DFT results

Compound & Symmetry & Functional & Result & experiment \\
\hline
CdAg2TlCl8 & #10 & HSE06 & sizes of the largest moments within atomic spheres (Ag) 0.21 μB; sizes of the largest moments within atomic spheres (Cl) 0.13 μB & - \\
Ac2Ca3Sb3O14 & #12 & HSE06 & sizes of the largest moments within atomic spheres (O) 0.33 μB & - \\
CuAg2F6 & #14 & HSE06 & sizes of the largest moments within atomic spheres (Cu) 0.82 μB; sizes of the largest moments within atomic spheres (Ag) 0.62 μB; sizes of the largest moments within atomic spheres (F) 0.16 μB & - \\
RbLiFe2Cl6 & P1 & HSE06 & sizes of the largest moments within atomic spheres (Fe) 3.52 μB & - \\
CuYF5 & #15 & HSE06 & sizes of the largest moments within atomic spheres (Cu) 0.83 μB & - \\
Ba2V3O9H & #11 & HSE06 & sizes of the largest moments within atomic spheres (V) 1.53 μB & - \\
InVP2O8 & #12 & HSE06 & sizes of the largest moments within atomic spheres (V) 1.53 μB & - \\
VGa3Na3O8 & #12 & HSE06 & sizes of the largest moments within atomic spheres (V) 0.79 μB & - \\
Ru2SrO8 & #148 & HSE06 & sizes of the largest moments within atomic spheres (Ru) 0.39 μB & - \\
VCrMg6O8 & #123 & HSE06 & sizes of the largest moments within atomic spheres (Cr) 3.17 μB; sizes of the largest moments within atomic spheres (V) 2.20 μB & - \\
trirutile WV2O6 & - & HSE06 & sizes of the largest moments within atomic spheres (V) 1.52 μB & ordered moment = 0.9 μB (for V, neutron powder diffraction) \\
HgMnCl4 & R-3m & HSE06 & sizes of the largest moments within atomic spheres (Mn) 4.53 μB & - \\